DFT results

[revPBE] fluorite-type LuH2 (Fm-3m): electronic density of states near the Fermi level (within about 0.2 eV) = 0.190 states/eV per atom, average Fermi velocity = 7.262 10⁵ m/s
[AM05] vanadium niobium carbide VNbC (P3m1): electronic density of states near the Fermi level (within about 0.2 eV) = 0.575 states/eV per atom, average Fermi velocity = 2.384 10⁵ m/s
[PBEsol] yttrium arsenide YAs (Fm-3m), cell parameters taken from YSb: electronic density of states near the Fermi level (within about 0.2 eV) = 0.100 states/eV per atom
[MS2] IrS2 (P42/mnm): electronic density of states near the Fermi level (within about 0.2 eV) = 0.850 states/eV per atom
[PBEsol] nickel cobalt silicide NiCoSi2 (P4/mmm), cell parameters taken from RuCoSi2: electronic density of states near the Fermi level (within about 0.2 eV) = 0.615 states/eV per atom, average Fermi velocity = 3.865 10⁵ m/s, isotropically averaged Drude plasma energy = 5.360 eV, in-plane Drude plasma frequency = 5.595 eV, intraband plasma energy for polarisation parallel to the c axis = 4.856 eV, orientationally averaged ρλ figure of merit = 8.461 10⁻¹⁶ Ω m²
[PBEsol] B2 RhMg (remark: doubtful): electronic density of states near the Fermi level (within about 0.2 eV) = 0.617 states/eV per atom, average Fermi velocity = 6.006 10⁵ m/s
[rev-vdW-DF2] TaS2, sheet, two layers, parallel, S over Ta: electronic density of states near the Fermi level (within about 0.2 eV) = 0.515 states/eV per atom, bilayer E_bind per unit area = 0.382 J/m²
[LDA] rock-salt ZrN (Fm-3m): electronic density of states near the Fermi level (within about 0.2 eV) = 0.319 states/eV per atom, average Fermi velocity = 10.53 10⁵ m/s
[PBEsol] lutetium gold germanide LuAuGe (P63mc), +4.5% biaxial strain parallel to (0001), zero out-of-plane strain: electronic density of states near the Fermi level (within about 0.2 eV) = 0.169 states/eV per atom, isotropically averaged Drude plasma energy = 1.768 eV, in-plane Drude plasma frequency = 1.957 eV, intraband plasma energy for polarisation parallel to the c axis = 1.310 eV, orientationally averaged ρλ figure of merit = 77.15 10⁻¹⁶ Ω m², ab-plane ρ × λ = 65.37 10⁻¹⁶ Ω m²
[WC] Mo (Im-3m), under +3% shear between [001] and [110]: electronic density of states near the Fermi level (within about 0.2 eV) = 0.626 states/eV per atom, average Fermi velocity = 7.916 10⁵ m/s, isotropically averaged Drude plasma energy = 8.737 eV, orientationally averaged ρλ figure of merit = 5.954 10⁻¹⁶ Ω m², τ = 3.427 GPa; vs lab value: Mo (Im-3m): product of resistivity and mean free path = 7.7 10⁻¹⁶ Ω m² (film, 295 K, by Fuchs' model, Fuchs-Sondheimer fit of resistivity against thickness); unstrained Mo (Im-3m): plasma energy = 5.78 eV (from infrared Drude fit, optical)
[PBE] TaMoIrCo5 (Amm2), +1% biaxial strain in the (001) plane: electronic density of states near the Fermi level (within about 0.2 eV) = 0.804 states/eV per atom, spin polarization near the Fermi level = 8.47 %, highest spin magnetic moment among all atomic sites = 0.718 μ_B, strain energy = 3.405 meV per atom, average of the two in-plane principal stresses (tension taken as positive) = 4.695 GPa
[optB88-vdW] intermetallic CdIn (Fd-3m): electronic density of states near the Fermi level (within about 0.2 eV) = 0.459 states/eV per atom, average Fermi velocity = 11.13 10⁵ m/s
[LDA] intermetallic MoRu2Al (Fm-3m): electronic density of states near the Fermi level (within about 0.2 eV) = 0.861 states/eV per atom, average Fermi velocity = 2.651 10⁵ m/s
[r2SCAN] LiAg2Al (Fm-3m): electronic density of states near the Fermi level (within about 0.2 eV) = 0.259 states/eV per atom, average Fermi velocity = 12.74 10⁵ m/s
[revPBE+D3(BJ)] CuSe (P4/nmm), sheet, 1 layer: electronic density of states near the Fermi level (within about 0.2 eV) = 0.632 states/eV per atom
[PBE] infinite-layer CaCuO2, under 10 GPa pressure: electronic density of states near the Fermi level (within about 0.2 eV) = 0.170 states/eV per atom, average Fermi velocity = 6.784 10⁵ m/s
[PBE] hexagonal close-packed Y, -1.5% isotropic strain within the (11-20) plane: electronic density of states near the Fermi level (within about 0.2 eV) = 1.911 states/eV per atom, average Fermi velocity = 2.691 10⁵ m/s, strain energy = 3.554 meV per atom, average of the two in-plane principal stresses (tension taken as positive) = -1.313 GPa
[SCAN] CsCl-type NiBe: electronic density of states near the Fermi level (within about 0.2 eV) = 0.430 states/eV per atom, average Fermi velocity = 4.264 10⁵ m/s
[r2SCAN] AgInSn (R3m): electronic density of states near the Fermi level (within about 0.2 eV) = 0.424 states/eV per atom, average Fermi velocity = 10.62 10⁵ m/s
[PBEsol] intermetallic Ag3Cd (P63/mmc), +1% [11-20] uniaxial strain: electronic density of states near the Fermi level (within about 0.2 eV) = 0.227 states/eV per atom, strain energy = 0.525 meV per atom, uniaxial stress (tension positive) = 0.823 GPa
[PBEsol] lanthanum rhodium boride LaRh3B2 (P6/mmm): electronic density of states near the Fermi level (within about 0.2 eV) = 0.510 states/eV per atom, isotropically averaged Drude plasma energy = 5.209 eV, in-plane Drude plasma frequency = 3.392 eV, intraband plasma energy for polarisation parallel to the c axis = 7.641 eV, orientationally averaged ρλ figure of merit = 10.40 10⁻¹⁶ Ω m², ab-plane ρ × λ = 21.71 10⁻¹⁶ Ω m²
[PBEsol] Ti (Fm-3m): electronic density of states near the Fermi level (within about 0.2 eV) = 1.635 states/eV per atom, average Fermi velocity = 3.605 10⁵ m/s, polycrystalline shear modulus in the Voigt-Reuss-Hill approximation = 36.89 GPa, Hill Young's modulus E_H = 100.0 GPa, elastic modulus C11 = 138.6 GPa, elastic modulus C12 = 103.7 GPa; vs lab value: Ti (P63/mmc): shear modulus = 44 GPa, Young's modulus = 110 GPa (approximate)
[LDA] scandium lithium germanide ScLiGe (P63mc): electronic density of states near the Fermi level (within about 0.2 eV) = 0.241 states/eV per atom
[r2SCAN] titanium vanadium carbide TiVC2 (R-3m): electronic density of states near the Fermi level (within about 0.2 eV) = 0.408 states/eV per atom, average Fermi velocity = 4.273 10⁵ m/s